DFT results

tetragonal PdGe2O6 (space group P42/mnm, tetragonal), temperature: 300 | hybrid DFT (HSE06) | maximum directional lattice thermal conductivity κ_lat at room temperature (BTE with HSE06 force constants): 54.68 W/m-K | average lattice thermal conductivity without isotope scattering at room temperature from the Boltzmann transport equation using HSE06: 45.27 W/m-K | fractional four-phonon scattering rate Γ_4/Γ_tot of heat-carrying phonons at room temperature from the HSE06 Boltzmann transport equation (BTE): 3.5 % | phonon mean free path at which the normalized cumulative κ_L reaches 0.5 (BTE with HSE06, T = 300 K): 82.1 nm | HSE06 lattice thermal conductivity in the a direction at room temperature from the phonon BTE: 36.00 W/m-K | lattice thermal conductivity along the b axis at room temperature from the Boltzmann transport equation with HSE06: 36.00 W/m-K
Pd4CuSb2 (space group P4/mmm) | DFT (r2SCAN) | V_zz at the Pd nucleus: 2.34 ×10²¹ V/m² | EFG asymmetry parameter η at the Pd site: 0.37 | magnitude of the Pd quadrupole coupling constant: 37.4 MHz | maximum palladium nuclear quadrupole resonance (NQR) frequency: 10.9 MHz | V_zz at the Cu nucleus: 0.52 ×10²¹ V/m² | EFG asymmetry parameter η at the Cu site: 0.00
Fe8B15C (space group P1), double counting: fixed, bands: pbesol, kelvin: 600 | PBEsol+DMFT at 600 K with a fixed double counting, paramagnetic | DMFT gap in the paramagnetic phase: 0.0 eV | correlation-induced mass enhancement calculated with DMFT: 1.30 | DMFT-calculated electronic heat capacity coefficient per f.u.: 24.2 mJ/(mol K²) | maximum persistent local magnetic moment along one axis in the paramagnetic state (DMFT): 0.25 Bohr magnetons | largest single-axis instantaneous local moment from dynamical mean-field theory: 1.68 Bohr magnetons
triclinic NbSe2Cl2 (space group P-1, triclinic), hole carriers | HSE06 + spin-orbit coupling | Seebeck coefficient S at T = 900 K and doping concentration 1e+18 cm⁻³: 744 μV/K | Seebeck coefficient S at T = 900 K and doping concentration 1e+19 cm⁻³: 546 μV/K | Seebeck coefficient S at T = 900 K and doping concentration 1e+20 cm⁻³: 347 μV/K | Seebeck coefficient S at T = 900 K and doping concentration 1e+21 cm⁻³: 146 μV/K
Hf2CrIn (space group P4/mmm), Cd substituting for In, 1 in 8 | DFT (PBEsol) | N(E) within ~0.4 eV of E_F: 0.779 states/eV per atom
(110)-oriented tetragonal SrAu2O4 surface (space group I41/a, tetragonal), outermost layer half a layer of Au, subsurface O | DFT (r2SCAN) | E_SS − E_V (filled surface states): 0.74 eV | tensile surface stress τ averaged over in-plane directions: 1.6 N/m
orthorhombic CuAu5In2 (space group Pbam, orthorhombic) | DFT (r2SCAN) | bare conduction-electron plasma energy E_p: 7.17 eV | minimum unscreened plasma energy over polarizations: 6.88 eV | −ε_1/ε_2 at 633 nm: 1.2 | absorptance averaged over the solar spectrum in the opaque limit: 22 % | visible transmittance T_vis at a film thickness of 10 nm: 29 % | hyperbolic bandwidth: 0.00 eV
hexagonal Nb3V2Ge3 (space group P63/mcm, hexagonal) | DFT (r2SCAN) | V_zz at the Nb nucleus: -1.36 ×10²¹ V/m² | EFG asymmetry parameter η at the Nb site: 0.44 | magnitude of the Nb quadrupole coupling constant: 10.6 MHz | maximum niobium nuclear quadrupole resonance (NQR) frequency: 1.73 MHz | V_zz at the V nucleus: -4.25 ×10²¹ V/m² | EFG asymmetry parameter η at the V site: 0.00
orthorhombic LaTa3O9 (space group Pnma, orthorhombic), tantalum interstitial, in the growth that favours it most | r²SCAN with HSE06 band edges (remark: further charges may be stable) | midgap formation energy: -4.02 eV
monoclinic CoGeO3 (space group C2/c, monoclinic), at 600 K | r²SCAN+U | percentage ratio of third-order to harmonic forces under classical thermal sampling: 21 | four-phonon share of heat-carrying phonon scattering in per cent: 9 | coherence contribution to lattice thermal conductivity in percent: 14
α-Pb3V2O8 (space group C2, monoclinic), thallium-for-lead substitution | r²SCAN, against HSE06's band edges | position of the defect's donor level below E_CBM: 2.66 eV | acceptor transition level of the dopant relative to the valence-band maximum: 1.42 eV | depth of the deepest CTL from the closest band edge: 1.42 eV
La11Zr10.6Al8.8Hf6.2O63.4 glass | r²SCAN+rVV10 (remark: a learned potential made the glass) | density: 5.98 g/cc
amorphous HfSiO4 covered by crystalline AlV, interfacial oxygen 2 nm⁻² | r²SCAN with HSE06 band edges (remark: a learned potential made the glass; doubtful) | Schottky barrier to the valence band: 4.606 eV
tetragonal AgAlSe2 (space group P-4m2, tetragonal), +0.75% biaxial strain in the (001) plane | hybrid DFT (HSE06) | calculated smallest direct gap: 1.803 eV; vs lab value: unstrained AgAlSe2 (I-42d): band gap 2.55 eV
tetragonal LaScO3 (space group I4/mcm, tetragonal) | r²SCAN shifted to the HSE06 gap | long-wavelength refractive index: 2.10 | ε_∞: 4.42 | refractive index n (λ = 589 nm): 2.15 | long-wavelength birefringence: 0.111 | birefringence (λ = 589 nm): 0.119 | Abbe coefficient: 35; vs lab value: LaScO3 (Pnma): refractive index 2.11 (film, ellipsometry at 400 nm)
Tb3FeGaS7 (space group P63), at 300 K | DFT (r2SCAN) | percentage ratio of third-order to harmonic forces under classical thermal sampling: 18 | four-phonon share of heat-carrying phonon scattering in per cent: 12 | coherence contribution to lattice thermal conductivity in percent: 31
Sr2BaBN3 (space group P4/mmm) | DFT (r2SCAN) (remark: doubtful) | directionally averaged hole effective mass (harmonic mean): 0.767 m0
tetragonal TaPt3Zn2 (space group P4/mmm, tetragonal) | DFT (PBEsol) | wavenumber of the lowest-lying optical phonon at the Brillouin zone centre (negative if imaginary): 60.13 cm⁻¹
tetragonal Ca4Bi2O (space group I4/mmm, tetragonal) | r²SCAN+rVV10 | elastic modulus c11: 106 GPa | elastic modulus c12: 25.5 GPa | elastic modulus c13: 27.0 GPa | elastic modulus c33: 91.6 GPa | elastic modulus c44: 28.4 GPa | elastic modulus c66: 45.6 GPa
cubic SiB6 | HSEsol (remark: from a calculation that gave no moduli) | single-crystal elastic constant C11: 444 GPa | single-crystal elastic constant C12: 21.9 GPa | single-crystal elastic constant C13: 21.9 GPa | single-crystal elastic constant C33: 444 GPa | single-crystal elastic constant C44: -12.3 GPa | single-crystal elastic constant C66: -12.3 GPa
(10-14)-oriented rhombohedral MgCdSeS surface (space group R3m, rhombohedral), outermost layer Mg, subsurface S, from the bulk band edges | r²SCAN+rVV10 | CBM depth below vacuum: 3.63 eV
rhombohedral ScGe3O6H3 (space group R3m, rhombohedral), at 3 GPa | BLYP | electron effective mass: 0.79 m0
tetragonal KFeCl2F (space group P4/mmm, tetragonal) | r²SCAN+U | distance to the convex hull: 0.0 meV/atom | density: 2.98 g/cc
Ge4Se9 (space group Pca21), F on Se's site, site 4a at 0.15 0.34 0.48 | hybrid DFT (HSE06) | (1+/0) charge transition level above the VBM: 1.16 eV | (1+/0) charge transition level below the CBM: 1.19 eV | (0/1−) charge transition level above the VBM: 1.19 eV | (0/1−) charge transition level below the CBM: 1.17 eV
monolayer WSeTe stacked on monolayer WTe2 | r²SCAN+rVV10 with HSE06 band edges (remark: this method failed a lab check: barrier for holes) | valence band offset (WTe2 relative to WSeTe): -0.0325 eV
cubic Ni2ZrSn (space group Fm-3m, cubic) | DFT (r2SCAN) | elastic modulus c11: 205 GPa | elastic modulus c12: 141 GPa | elastic modulus c44: 76.5 GPa
WMo2 (space group Cmmm) | DFT (r2SCAN) | imaginary part of the interband dielectric function at 0.5 eV: 53 | imaginary part of the interband dielectric function at 0.75 eV: 32 | imaginary part of the interband dielectric function at 1 eV: 25 | imaginary part of the interband dielectric function at 1.25 eV: 20 | imaginary part of the interband dielectric function at 1.5 eV: 22 | imaginary part of the interband dielectric function at 2 eV: 26
trigonal In5AlP4As2 (space group P3m1, trigonal), +1.6% biaxial strain in the (0001) plane | PET-MAD-S 1.6 (machine-learned potential) | wavenumber of the lowest-lying optical phonon at the Brillouin zone centre (negative if imaginary): 32.69 cm⁻¹
tetragonal MgZrAg (space group P4/nmm, tetragonal) | MACE-MPA-0 (machine-learned potential) | bulk modulus B_0: 67 GPa
orthorhombic Bi2WO6 (space group Aea2, orthorhombic) | DFT (r2SCAN) (remark: has imaginary modes) | most negative phonon frequency: -36 cm⁻¹ | max. phonon frequency: 989 cm⁻¹
WRh3 (space group P63/mmc) | DFT (r2SCAN) | Δ_SC: 0.074 meV | London magnetic penetration depth: 52 nm | SC coherence length (ξ): 760 nm | renormalized Sommerfeld coefficient γ_0(1 + λ_ep): 10 mJ/(K² mol of formula units) | total DOS at the Fermi level (both spins): 0.78 per eV per atom | plasma energy ħω_p: 4.5 eV
monoclinic LaNi2O4 (space group C2/c, monoclinic) | r²SCAN+U | B/G ratio: 2.68 | speed of sound (longitudinal): 5.98 km s⁻¹ | transverse elastic wave velocity v_t: 2.98 km s⁻¹ | Debye velocity: 3.35 km s⁻¹ | Debye temperature (Θ_D): 435 K | minimum lattice contribution to the thermal conductivity: 1.3 W/m-K